According to B3LYP, ordered In₀.₇₅Al₀.₂₅P in P4̄3m (remark: without LO-TO splitting) has a highest optical phonon frequency at Γ of 377 cm⁻¹.
At the r²SCAN+rVV10 level, RbKAuSb (rubidium potassium gold antimonide) in Ama2 shows a theoretical smallest same-k valence-to-conduction gap with SOC of 1.27 eV.
At the DFT-r2SCAN level, CaLaAuSi₃ (calcium lanthanum gold silicide) in Fmmm shows a calcium electric field gradient (Vzz) of -1.06 ×10²¹ V/m², a quadrupole asymmetry parameter for calcium of 0.59, an unsigned quadrupole coupling constant (QCC) of Ca of 1.05 MHz, a highest Ca NQR frequency of 0.216 MHz, a lanthanum electric field gradient (Vzz) of 3.05 ×10²¹ V/m² and a quadrupole asymmetry parameter for lanthanum of 0.71.
According to DFT-r2SCAN, BiC₂FrO₆ in C2/c has an E_hull of 0.0 meV per atom, a volumetric mass density of 5.65 g/cm^3 and a DFT+SOC formation energy of -1.521 eV atom⁻¹.
At the r²SCAN+rVV10 shifted to the HSE06 gap level, C₇H₄FeN₂O₆ in Pna2₁ shows a theoretical E_onset − Eg of 0.00 eV, an optical absorption edge at 10 μm⁻¹ (direct transitions only) of 1.82 eV, a direct-transition absorption coefficient α(589 nm) of 14 per μm and a η_max of an ideal 0.5 μm thick solar cell (direct transitions only) of 19.6 %.
According to DFT-PBEsol, AtBa₂KO₆ in R3̄ has a static k value of 14.
According to r²SCAN+U, Tl₂Cu₃CrF₁₂ (thallium copper chromium fluoride) in C2/m has a net magnetic moment μ of 0.1 μB/atom.
According to DFT-r2SCAN, Mo₂Ir₃B₅ (molybdenum iridium boride) in Imm2 has an abs. cross section per particle volume (small sphere in water, 400–700 nm) of 11 μm²/μm³ and an abs. cross section per particle volume (small sphere in water, 700–1350 nm) of 4.5 μm²/μm³.
At the DFT-r2SCAN level, Am₂Ge₂O₇ in Fd3̄m shows a DOS effective mass md* of the conduction band of 5.8 m₀, a CB effective density of states at room temperature of 3.5e+20 cm^-3, an energy offset of the next same-spin conduction band of 0.14 eV, an energy separation to the opposite-spin conduction band minimum of 0.40 eV, a hole effective mass mh* of 6.0 m₀ and a hole DOS mass mdh of 16 m₀.
At the HISS level, a lead substitutional on arsenic in ordered Hf₀.₅Ti₀.₅As₀.₅P₀.₅ in P3̄m1 (1-in-8 replacement) shows a mean density of states in a window of roughly ±0.4 eV centred on EF of 0.262 states/eV per atom.
At the DFT-HSE06 level, a hafnium substitutional on lanthanum neighboring the oxygen vacancy in A-type La₂O₃ shows a charge-state transition level (+2/+3) referenced to the VBM of 4.08 eV, a charge-state transition level (+2/+3) under the CBM of 1.23 eV, a charge-state transition level (+1/+2) referenced to the VBM of 4.19 eV and a charge-state transition level (+1/+2) under the CBM of 1.11 eV.
At the DFT-r2SCAN level, SrCu₃Sn₂ intermetallic in C2/m shows a Sr 4d partial density of states at the Fermi level per eV per Sr atom of 0.43, a Cu 3d partial density of states at the Fermi level per eV per Cu atom of 0.11, a Sn 5s partial density of states at the Fermi level per eV per Sn atom of 0.028 and a Sn 5p partial density of states at the Fermi level per eV per Sn atom of 0.53.
According to DFT-r2SCAN, Nb₅Ir₄Ga intermetallic in P4/mmm has an average volume per atom of 16 Å³/atom.
At the DFT-r2SCAN level, Y₆CuSe₅ (yttrium copper selenide) in C2/m shows an abs. cross section per particle volume (small sphere in water, 400–700 nm) of 26 μm²/μm³ and an abs. cross section per particle volume (small sphere in water, 700–1350 nm) of 10 μm²/μm³.
According to r²SCAN+rVV10 shifted to the HSE06 gap, CdAl2I8 in C2/m has a long-wavelength index of refraction of 2.05, a high-frequency relative permittivity of 4.19, an optical constant n at 589 nm of 2.13, a long-wavelength birefringence of 0.071, an optical birefringence at 589 nm of 0.084 and an Abbe number of 17.
According to r²SCAN+rVV10, cubic copper niobium sulfide (110) on cubic lanthanum hafnate (110) has a shortest interatomic distance across the interface of 1.91 Å.
According to DFT-HSE06, Ca₂ScRuO₆ (calcium scandium ruthenium oxide) in C2/m (using the Sr₂ScRuO₆ cell parameters) has a net magnetic moment μ of 0.3 μB/atom.
According to r²SCAN+rVV10, Ca₄Pt₃Bi₈ intermetallic in P4̄m2 has an average volume of calcium atoms by Bader partitioning of 14.4 Å3, an average volume of platinum atoms by Bader partitioning of 25.5 Å3 and an average volume of bismuth atoms by Bader partitioning of 34.1 Å3.
According to DFT-r2SCAN, C₃N₆Sc₂ in R3̄c has an energy of the self-trapped hole level above the valence band maximum of 1.06 eV and an EST(h⁺) of 0.42 eV.
According to DFT-r2SCAN, Cu₃Ag intermetallic in C2/m has a shear modulus of 38.2 GPa, a Young's modulus of elasticity of 105 GPa, a Poisson's coefficient ν of 0.37, a volumetric mass density of 9.56 g/cm^3, a modulus of hydrostatic compression of 139 GPa and a universal anisotropy factor AU of 5.4.
At the DFT-HSE06 level, Y₂Cu₂Se (yttrium copper selenide) in R3̄m shows a theoretical band-gap energy of 0.0 eV.
According to r²SCAN+rVV10 with HSE06 band edges, a nickel substitutional on indium in AsCdInS in R3m (at the chemical potential limit most favorable to the defect) has an energy of formation for net charge +1 with the electron chemical potential at the VBM of 1.91 eV, an energy of formation for net charge 0 with the electron chemical potential at the VBM of 1.78 eV, an energy of formation for net charge -1 with the electron chemical potential at the VBM of 2.22 eV and an energy of formation for net charge -2 with the electron chemical potential at the VBM of 3.62 eV.
According to DFT-r2SCAN, ordered In₀.₂₅Ga₀.₇₅S in R3m (non-spin-polarized) has an average volume per atom of 24 Å³/atom.
At the r²SCAN, Reuss's bound, as under hydrostatic pressure level, HT-CoLiO₂ shows a bulk modulus B of 162 GPa. As measured, it has a bulk modulus of 149 GPa (powder, high-pressure X-ray diffraction).